Computed values

SrCaAuSb (space group F-43m), +1.5% uniaxial strain along [100], other dimensions held
functional: DD-r2SCANH
computed minimum direct band gap: 0.905 eV

beta-Y2Si2O7 (space group C2/m), +0.75% biaxial strain in the (100) plane
functional: DFT-HSE06
computed minimum direct band gap: 6.586 eV

MgCu2SiSe3Te(010) slab (space group No. 8), 8.2 Å thick
functional: DFT-r2SCAN
computed minimum direct band gap: 2.050 eV

MgCdZn4S2Se4 (space group No. 1)
functional: r2SCANh
computed minimum direct band gap: 2.634 eV

MgCd4S2Se3 (space group No. 160)
functional: DD-r2SCANH
computed minimum direct band gap: 2.229 eV

pyrite-type FeTe2
functional: DFT-HSE06
computed minimum direct band gap: 1.067 eV

AlBN2 (space group No. 8), (001) in-plane biaxial strain of +0.75%
functional: DFT (LDA)
computed minimum direct band gap: 3.431 eV

Zn3Al2S5Se (space group R3), +3% biaxial strain in the (0001) plane
functional: revPBE0
computed minimum direct band gap: 3.910 eV
median energy of optical excitations: 8.190 eV

Rb2CdTiO4 (space group I-4), on the lattice of K2CdTiO4
functional: DD-r2SCANH
computed minimum direct band gap: 6.625 eV

PbF4 (space group No. 217), 2 GPa
functional: HSE06+D3(BJ)
computed minimum direct band gap: 1.780 eV

Li2TiF6 (space group No. 136), 6 GPa
functional: GW (G0W0@HSE06)
computed minimum direct band gap: 9.603 eV

BaCa2O3 (space group No. 71)
functional: DFT-HSE06
computed minimum direct band gap: 4.232 eV

CsLiI2 (space group P4/nmm), +3% uniaxial strain along [001]
functional: evGW0@r2SCAN
computed minimum direct band gap: 6.248 eV

CaAl2As2 (space group No. 166)
functional: GW (G0W0@r2SCAN)
computed minimum direct band gap: 1.902 eV

BeMg3TeS3 (space group No. 160)
functional: DFT-r2SCAN
computed minimum direct band gap: 2.423 eV

MgCd2SbClI2 (space group No. 6)
functional: DFT-HSE06
computed minimum direct band gap: 1.393 eV
harmonic mean of the directional hole effective masses: 0.331 m₀

MgZn2Se3 (space group I-4m2)
functional: vdW-DF3-opt1
computed minimum direct band gap: 1.434 eV

MgTa2O6 (space group No. 12)
functional: ωB97X
computed minimum direct band gap: 11.47 eV
expt.: MgTa2O6 (P42/mnm): optical gap = 4.28 eV (at an unstated temperature, from the absorption edge in transmission, on a single crystal)

ScAl6GaN8 (space group No. 156), uniaxial strain ε = +3.6% along [0001]
functional: DFT-HSE06
computed minimum direct band gap: 4.210 eV
median energy of optical excitations: 9.518 eV

ordered ZnSe0.5Te0.5 (space group No. 160)
functional: PBEsol+D3
computed minimum direct band gap: 0.476 eV
expt.: ZnSe0.5Te0.5 (alloy, F-43m): band gap = 2.12 eV

C5H4Br2OS2 (space group No. 15), 4 GPa
functional: DSH
computed minimum direct band gap: 3.843 eV

ordered Sb2S0.5Se2.5 (space group No. 12)
functional: HLE17
remark: doubtful: the gap is so narrow that the bands may be crossed or inverted
computed minimum direct band gap: 0.249 eV

PdF2-type NiF2 (space group Pa-3), spins up-up-down-down
functional: DFT-HSE06
computed minimum direct band gap: 5.928 eV
largest atomic spin magnetic moment: 1.792 Bohr magnetons
ΔE with respect to the FM-start solution: -10.02 meV per Ni atom
expt.: NiF2 (P42/mnm): band gap = 9.0 eV; NiF2 (tetragonal, P42/mnm): ordered moment = 2 μB (for Ni, 23 K)

PbSb2O6 (space group No. 162), 7.5 GPa
functional: DFT-PBEsol
computed minimum direct band gap: 2.305 eV